According to PET-MAD-S 1.6 (machine-learned potential), Al5GaN5As (P1) (+1.2% equibiaxial strain in (001)) has a V/N of 12.4 Å³ per atom. At the r2SCAN+rVV10 level, BaAgAs (P63/mmc) shows an electron effective mass of 0.12 m_0. According to r2SCAN, ZrCuGaGe (P4/nmm) has a bulk resistivity times mean free path along the axis where the product is largest of 12.9 ×10⁻¹⁶ Ω m². At the r2SCAN+U level, Ba2NiF6 (Cmce) shows a Curie temp. of 1.7 K, a magnetic transition temperature from mean-field theory (MFT) of 4.1 K, a Θ_CW of 4.1 K and a magnon energy bandwidth of 2.2 meV. According to r2SCAN, Ti2NbSnN (Cmcm) has a computed bandgap energy of 0.00 eV. According to r2SCAN+U, the Ni–Sr antisite pair in SrNi4O8 (R-3m) (charge: 0) (remark: ends as another defect, in which an exchanged atom lies far from the site that it was given) has a swap energy ΔE_swap for two nearby atoms of 4.33 eV. At the HSE06 level, C17H13BrO2Se (P-1) shows a computed minimum vertical gap between the valence and conduction bands of 3.68 eV and a computed energy gap including spin-orbit interaction of 3.36 eV. According to r2SCAN+U+rVV10, SnV2O5 (P63/mmc) (remark: the magnetic order is undecided) has a maximum atomic magnetic moment μ_max of 1.59 Bohr magnetons, a volume magnetization μ_0M of 0.52 T, a magnitude of the spin polarisation of the Fermi-level density of states of 75 % and an energy advantage of parallel spin alignment over the best alternative arrangement of 0.0 meV per magnetic atom. At the r2SCAN level, a (1 0 0)-oriented Hg(OH)F surface (P212121) (H termination above O, F and 2 Hg, from the bulk band edges) shows a surface ionisation energy of 6.93 eV. According to r2SCAN+rVV10 with HSE06 band edges, an O substitutional on Sb in CdGaSbS (R3m) has a no-phonon line energy for hole trapping by the defect in charge state -1 of 0.62 eV, a reorganisation energy λ for hole capture by a centre of charge -1 of 0.57 eV, an average phonon energy for hole capture in charge state -1 of 19 meV, a S (Huang–Rhys, lower bound) for h⁺ capture at q = -1 of 29.7 and a classical energy barrier for hole capture by multiphonon emission at charge -1 of 0.00 eV. At the r2SCAN level, SrRhGa3 (P63/mmc) shows a hyperbolic bandwidth of 0.00 eV and an avg. Im ε_inter for λ from 800 to 2500 nm of 30. According to PBEsol, hexagonal Ni3Sn has a net magnetization of 0.00 Bohr magnetons per atom. At the r2SCAN+rVV10 level, K2BiPuSe4 (P2/m) shows a net magnetization of 0.62 Bohr magnetons per atom. According to r2SCAN+rVV10, a sheet of Sn2Te3 (R-3m) (3 layers) (remark: doubtful) has a cleavage energy of 0.34 J m-2. According to r2SCAN, a (1 1 0)-oriented Ti2Sn3O10 surface (Cmm2) has a surface energy per unit area of 1.23 J m-2. At the r2SCAN+U level, Ni5Nb(PO4)6 (R3) shows an E_f of -2.03 eV/atom. At the r2SCAN level, Ba5Sb4O15 (P-3m1) shows a lowest zone-center optical phonon frequency (negative if imaginary) of 58.84 cm-1. According to r2SCAN+rVV10, Y2InAs (Cmcm) has an E_F-referenced center of mass of the occupied As 4s partial DOS of -10.73 eV, an arsenic 4p occupation number per atom of 4.0 and an E_F-referenced center of mass of the occupied As 4p partial DOS of -2.68 eV. According to r2SCAN, Ta2Si2O8(SO4) (Cc) has a shortest S–O bond length of 1.45 Å, a shortest Si–O bond length of 1.61 Å and a shortest Ta–O bond length of 1.86 Å. At the HSE06 + SOC level, electrons as charge carriers in Ba3Bi2TeO9 (P-3c1) shows a maximum PF/τ at 300 K of 2.9 ×10¹⁰ W/(m K² s), a maximum PF/τ at 600 K of 7.1 ×10¹⁰ W/(m K² s) and a maximum PF/τ at 900 K of 12 ×10¹⁰ W/(m K² s). At the r2SCAN level, Ti9O2N4 (P-3c1) shows a volume-normalised absorption cross-section of a small spherical particle in water over 400–700 nm of 14 μm²/μm³ and a volume-normalised absorption cross-section of a small spherical particle in water over 700–1350 nm of 5.3 μm²/μm³. According to HISS, KGaS2 (I4/mcm) has a lowest zone-center optical phonon frequency (negative if imaginary) of 84.09 cm-1. At the r2SCAN+rVV10 level, OsAl31Sb8As24 (Cm) shows a maximum atomic magnetic moment μ_max of 0.37 Bohr magnetons, a volume magnetization μ_0M of 0.00 T and an energy advantage of parallel spin alignment over the best alternative arrangement of -6 meV per magnetic atom. At the r2SCAN+SOC level, Fr2KYI6 (Fm-3m) (remark: doubtful) shows an electron effective mass of 1.25 m_0. According to r2SCAN+rVV10, NaTl2YCl6 (R-3) has a valence-band hole effective mass within the ab plane of 3.6 m_0 and an effective hole mass along the crystallographic c axis of 3.0 m_0. At the r2SCAN + SOC level, AgAlSnSe4 (I-4) shows a valence-band spin splitting of 0.00 meV, a valence-band spin-splitting constant of 0.11 eV Å and a CB spin splitting of 0.00 meV. According to r2SCAN shifted to the HSE06 gap, BaSnB12 (Fm-3m) has a linear absorption coefficient (direct transitions, 589 nm) of 0.026 per μm and a theoretical maximum power conversion efficiency of a 0.5 μm thick solar cell from direct absorption of 3.0 %. At the r2SCAN+U level, FeGe(BO3)2 (P-1) (600 K) shows an intragrain lattice thermal conductivity along a for a grain size of 100 nm of 6.9 W m⁻¹ K⁻¹, a b-axis lattice thermal conductivity of a single 100 nm grain of 6.8 W m⁻¹ K⁻¹ and a lattice thermal conductivity along the c axis within a single 100 nm grain of 4.5 W m⁻¹ K⁻¹. At the r2SCAN level, RhBiSb (P21/c) shows an E_f of -0.37 eV/atom. At the r2SCAN with HSE06 band edges level, a Sb substitutional on Sn in inverse spinel Mg2SnO4 (Imma) (remark: further charges may be stable) shows an unpaired electron number in the q = +1 state of 0.00 and an unpaired electron number in the q = 0 state of 1. At the HSE06 level, GaTe (R3m) shows a computed bandgap energy of 0.98 eV. Measurements on GaTe (C2/m) find a band gap of 1.65 eV (micro-photoluminescence). According to HSE06, Sr3Ca2LuAlSn5O18 (P21/m) has a net magnetization of 0.00 Bohr magnetons per atom.